Calculated properties

Y2NbIr4Ga3 in P-4m2 by r²SCAN => ħω_p 2.95 eV, rms Fermi velocity ⟨v_F²⟩^(1/2) 3.19 ×10⁵ m/s, ρλ 18.7 ×10⁻¹⁶ Ω m², lowest free-carrier plasma energy 2.51 eV, max. plasma freq. 3.15 eV, best-axis ρλ 16.2 ×10⁻¹⁶ Ω m²
LaIr2Ga5 in Immm by r²SCAN => mean net atomic charge of La from Bader analysis 1.61 e, mean net atomic charge of Ir from Bader analysis -1.51 e, mean net atomic charge of Ga from Bader analysis 0.28 e
NbMnB4 in Pbam by r²SCAN => magnitude of C_Q(Mn) 20.5 MHz, highest Mn NQR frequency 6.16 MHz
Zr3AlN in Cmcm, (130) surface by r²SCAN (remark: on (130), next to Zr) => dissociation barrier of adsorbed H2 (r2SCAN) 0.06 eV, DFT-r2SCAN transition-state energy for bond cleavage in H2 -0.38 eV
CaPt2SiGe in I4mm by vdW-DF-cx => DOS within ~0.2 eV of E_F 0.508 states/eV per atom
CaCo2As2 in I4/mmm by r²SCAN => highest magnetic moment on any atom 0.86 Bohr magnetons, magnetization 0.24 T, abs(P(E_F)) 16 %, energy of the lowest non-ferromagnetic order relative to the ferromagnetic state 9 meV per magnetic atom; vs experiment: ordered moment = 0.37 μB (for Co, 10 K, saturation magnetisation)
CrAl2 in P6/mmm by RPA@PBEsol (remark: doubtful: it includes the strain energy of another functional's geometry) => ΔE_f 0.0 eV per atom
SrCu2Ga3 in P6/mmm by r²SCAN => density 6.688 g/cm3, average nearest-neighbor distance 2.672 angstrom, unit-cell edge length a 5.463 angstrom, c lattice constant 4.072 angstrom, average Cu-site bond length (6 nearest neighbors) 2.575 angstrom
RbTiO(PO4) in Pna21 by MS2 => G (polycrystalline average) 54.8 GPa, tensile modulus (isotropic) 136 GPa, Poisson's ratio (polycrystalline average) 0.243, elastic stiffness coefficient c11 163 GPa, elastic stiffness coefficient c12 43.5 GPa, elastic stiffness coefficient c13 50.3 GPa
CsCuS4 in P212121, V_S center, Wyck. 4a, frac. coords. 0.18 0.9 0.1 by r2SCAN+rVV10 with HSE06 band edges (remark: further charges may be stable) => emission FWHM at 300 K for hole capture in charge state -1 0.45 eV
K2LiBS3 in C2 by r²SCAN => r2SCAN band gap without spin-orbit coupling 3.39 eV
ordered HgSn0.5Si0.5P2 in I-4 by r²SCAN => density 6.00 g/cm3, decomposition energy (negative if stable) 16 meV/atom, cohesive energy E_c 2.86 eV per atom
LaAgAlTaO6 in F-43m by r²SCAN => ΔE_f -2.9 eV per atom
VSnSSe3 in Pm, freestanding sheet, 1 ML by HSE06+D3(BJ) => maximum site-projected spin moment 1.347 Bohr magnetons
Hf3C2P in P63/mmc by r²SCAN => electric field gradient V_zz at C 0.32 ×10²¹ V/m², C quadrupolar asymmetry parameter η_Q 0.00, electric field gradient V_zz at P -0.54 ×10²¹ V/m², P quadrupolar asymmetry parameter η_Q 0.00
Cu2ZnO4 in I41/amd, at 600 kelvin by r²SCAN => phonon frequency below which 50% of the heat is carried 98 1/cm, phonon frequency below which 90% of the heat is carried 238 1/cm